Calculated properties

Mg4Na3RbF12 (Im-3, No. 204) by r2SCAN (remark: without LO-TO splitting) → ω_max(Γ) 470 cm-1
W2Te3O15 (R-3c) by r2SCAN → cell volume per atom 12.0 Å3/atom
ZnGd2BaS5 (I4/mcm, No. 140) by PBE → D_calc 5.48 g/cm³, formation energy ΔEcp relative to the most competing phases 59 meV atom⁻¹, atomisation energy per atom 4.66 eV per atom
rock-salt NaBr (Fm-3m) by PBEsol → C44 9.24 GPa, ν_VRH 0.263, longitudinal sound velocity vl (polycrystalline) 3.392 km s⁻¹, polycrystalline shear wave velocity 1.923 km s⁻¹, θD from elastic constants 214.7 K [measured: C44 = 9.7 GPa (rock-salt, single crystal, 293 K), Poisson's ratio = 0.25 (polycrystal, 298 K), longitudinal speed of sound = 3.33 km/s (298 K), transverse speed of sound = 1.885 km/s (298 K), Debye temperature = 225 K (rocksalt, calorimetric, low-temperature limit)]
MnY4S7 (Cm, No. 8) by r2SCAN → ΔHf -2.16 eV per atom
NaCl-type CaSe by MS2 → CBM effective mass 0.40 mₑ
CdGeN2 (R-3m, No. 166), using the ZnGeN2 cell parameters by PBE → calculated direct band gap 1.659 eV
Cd in 800 nm of Ga20In16N36, doped to 4e17 cm⁻³ by VASP (PBE+U) → decimal logarithm of the non-radiative Shockley–Read–Hall lifetime -5.95 s
SiC (P3m1), at 5 GPa by PBEsol → harmonic mean of the directional hole effective masses 0.578 mₑ [measured: SiC (6H, P63mc) at ambient pressure: hole mass = 1 m_e]
GaNiZr (P-62m, No. 189) by r2SCAN → charge-current spin polarization Pj (majority spin positive) 0.0 %
Ni3La2O9 (R-3m, No. 166) by r2SCAN+U → D_calc 5.81 g/cm³, formation energy ΔEcp relative to the most competing phases 198 meV atom⁻¹
zinc-blende ZnS, +1% strain along the [111] axis, no transverse cell relaxation by PBE+D3(BJ) → strain energy 0.775 meV atom⁻¹, uniaxial stress (tension positive) 1.381 GPa